First-principles data

cubic ZrO2(110)/RhF3(10-14) junction | r2SCAN+rVV10 with HSE06 band edges | valence band offset (ZrO2 relative to RhF3): -0.16 eV | conduction band offset (ZrO2 relative to RhF3): 1.63 eV
Mg30ZnSnO32 (space group P4/mmm) | r2SCAN | volume: 9.6 Å³/atom
Ta6Zn7 (space group R-3m) | r2SCAN | L*: 78 | a* value: 1 | CIE b*: 4 | C* value in CIELAB color space: 4
Zn2Ti3O8 (space group P4332) | r2SCAN | elastic stiffness C11: 188 GPa | elastic stiffness C12: 116 GPa | elastic stiffness C44: 74.0 GPa
ZnGaSnSb3 (space group Imm2), 600 K | r2SCAN+rVV10 | lattice thermal conductivity (k_L): 5.4 W m⁻¹ K⁻¹ | isotopically pure κ_ph: 5.4 W m⁻¹ K⁻¹ | polycrystalline lattice thermal conductivity (100 nm grain size): 3.1 W m⁻¹ K⁻¹ | phononic thermal diffusivity: 4.0 mm²/s | isochoric heat capacity Cv: 1.35 MJ/(m³ K) | anharmonic linewidth/frequency (heat-capacity-weighted, %): 2.0
AgCuPO4 (space group I-4) | r2SCAN | DOS effective mass m_d* of the conduction band: 3.5 mₑ | electron effective density of states (Nc) at 300 K: 1.7e+20 per cm³ | CB1–CB2 separation within the CBM spin channel: 0.14 eV | effective mass (holes): 5.6 mₑ | valence band DOS mass: 12 mₑ | effective density of states at the valence band edge at 300 K: 1.1e+21 per cm³
BaCo8P4 (space group I4/m) | r2SCAN | Ba 5p orbital occupancy per atom: 6.0 | DOS-weighted average of E − E_F over occupied Ba 5p states: -13.35 eV | Co 3d orbital occupancy per atom: 7.9 | DOS-weighted average of E − E_F over occupied Co 3d states: -2.11 eV | P 3p orbital occupancy per atom: 3.9 | DOS-weighted average of E − E_F over occupied P 3p states: -4.96 eV
LiMn3N (space group Pm-3m) | r2SCAN | magnetization M: 0.00 μB per atom
Nb4InSnC2 (space group P-6m2) | r2SCAN | N(E_F) including spin-orbit coupling: 0.45 per eV per atom
BaPbO3 (space group Imma), p-type conduction | r2SCAN with spin–orbit coupling (remark: The undoped crystal's own electrons and holes change the coefficient by 10 μV/K or more up to 10¹⁸ per cm³ at 300 K, up to 10²⁰ at 600 K and up to 10²⁰ at 900 K, and the second set's often at heavier doping and lower temperature too. Those values, of which some even have their sign reversed, hang on the gap, and on giving electrons and holes the same relaxation time. r2SCAN usually makes a gap too narrow. HSE06 gives these bands a gap of 0.49 eV) | maximum PF/τ at 300 K: 27 ×10¹⁰ W/(m K² s) | maximum PF/τ at 600 K: 63 ×10¹⁰ W/(m K² s) | maximum PF/τ at 900 K: 76 ×10¹⁰ W/(m K² s)
Rb2TlAsO4 (space group Imm2) | r2SCAN | lowest zone-center optical phonon frequency (negative if imaginary): 30.72 cm^-1 | average electronic part of the relative permittivity: 3.176 | directionally averaged long-wavelength refractive index: 1.782
Ba3WO6 (space group P21/c) | r2SCAN shifted to the HSE06 gap | energy at which direct absorption first reaches 1 per micrometre: 4.69 eV | calculated optical absorption onset relative to E_g: 0.42 eV | energy at which direct absorption first reaches 10 per micrometre: 5.03 eV | direct-transition absorption coefficient α(589 nm): 0.00 per μm | photovoltaic efficiency limit of a 0.5 μm film from direct optical transitions: 0.0 %
Li2CdSnS4 (space group Pmn21) | HSE06 | calculated minimum vertical gap between the valence and conduction bands: 3.07 eV | calculated band gap including spin-orbit coupling: 3.05 eV | calculated smallest same-k valence-to-conduction gap with SOC: 3.05 eV [lab value: band gap 3.26 eV (powder, diffuse reflectance), band gap 3.26 eV (orthorhombic)]
Zn3Mo2O9 (space group P21/m), bismuth substituting for zinc (BiZn) (site 2 of 3), 1/6 substitution | SOGGA11 | energy of substitution: 1.83 eV
ZrS2 (space group P63mc), V on Zr's site | r2SCAN+rVV10 with HSE06 band edges | emission FWHM at 300 K for electron capture in charge state 0: 0.40 eV
alpha-Si3N4, calcium substituting for silicon (CaSi), Wyckoff 6c, x = 0.08, y = 0.51, z = 0 | HSE06 | ε(-1/-2) − E_v: 2.75 eV | E_c − ε(-1/-2): 3.38 eV
HgAu2O(CO3) (space group P1) | HSE06 | calculated minimum vertical gap between the valence and conduction bands: 2.54 eV
CuAlTeS (space group I212121) | r2SCAN | compression modulus: 67 GPa
NbS (space group P-6m2), under biaxial strain of +2.25% in the (0001) plane | r2SCAN | DOS near E_F (about ±0.2 eV): 0.649 states/eV per atom | Fermi velocity averaged over the Fermi surface: 5.365 10⁵ m/s | ΔE vs. the undeformed cell: 15.76 meV atom⁻¹ | direction-averaged in-plane stress σ_ip (positive for tension): 6.813 GPa
orthorhombic PbUO<sub>4</sub> (lead uranate) (space group Pbcm), substitutional Fe on the U site | r2SCAN with HSE06 band edges (remark: further charges may be stable) | no. of unpaired electrons for defect charge -1: 3 | no. of unpaired electrons for defect charge -2: 4 | no. of unpaired electrons for defect charge -3: 5 | no. of unpaired electrons for defect charge -4: 4
La2Fe3O7 (space group P21), (10-2) facet | r2SCAN | VBM depth below vacuum: 4.47 eV
NaLiZnS2 (space group P3m1) | PBEsol | volume: 17.9 Å³/atom
Mn2Ir3Pt2 (space group I4/mmm) | r2SCAN | calculated density: 17.83 g/cm³ | energy of cohesion: 5.95 eV per atom | Fermi-level density of states: 0.612 per eV per atom
Sn2GeTeSe3 (space group P1), P1 configuration, 46% heteroatomic pairs | PET-OMat-S (machine-learned potential) | G_VRH: 10.64 GPa | Hill-averaged Young's modulus: 28.19 GPa | highest zone-center phonon frequency of the computed cell: 185.1 cm^-1 | energy per atom referenced to the Cm atomic arrangement: -4.705 meV atom⁻¹ | Poisson's ratio (Hill): 0.324 | longitudinal sound velocity v_l (polycrystalline): 2.696 km s⁻¹
Y5LiIn4 (space group P4/mmm) | HSE06 | calculated band gap: 0.00 eV
Pt2Au3 (space group R-3m), (0001) biaxial strain, ε_∥ = +2%, ε_⊥ = 0 | PBEsol | lowest zone-center optical phonon frequency (negative if imaginary): 32.41 cm^-1
ordered Ga0.5Al1.5O3 (space group Cm) | HSE06 | calculated band gap: 5.71 eV [lab value: Ga0.5Al1.5O3 (alloy, R-3c): band gap 7.88 eV (film, XPS energy-loss onset)]
Ba2Mg6Zn (space group C2/m) | r2SCAN | Ba 5d projected DOS at the Fermi level (states/eV per Ba atom): 1.12 | Zn 3d projected DOS at the Fermi level (states/eV per Zn atom): 0.004
InGa5As5Sb (space group Pm), neutral copper at an interstitial site (Cu_i), 24-atom supercell, referenced to the pure elements | SevenNet-l3i5+D3(BJ) (machine-learned potential) | formation enthalpy: 1.10 eV
Pbcn Mo2C(010) on P-1 CaGe2O5(010) | r2SCAN+rVV10 | shortest nearest-neighbour distance across the interface: 1.84 Å | dipole potential step across the interface: -0.88 eV
amorphous Sb31Te45Se24 | r2SCAN+rVV10 (remark: a learned potential made the glass) | mass density (ρ): 5.591 g/cm³ | Young's modulus: 19.170 GPa | average coordination number: 2.467 | average bond distance: 2.778 Å | energy of formation ΔE_f: -0.047 eV per atom
HfSn3O8 (space group P2/m) | r2SCAN | compression modulus: 212 GPa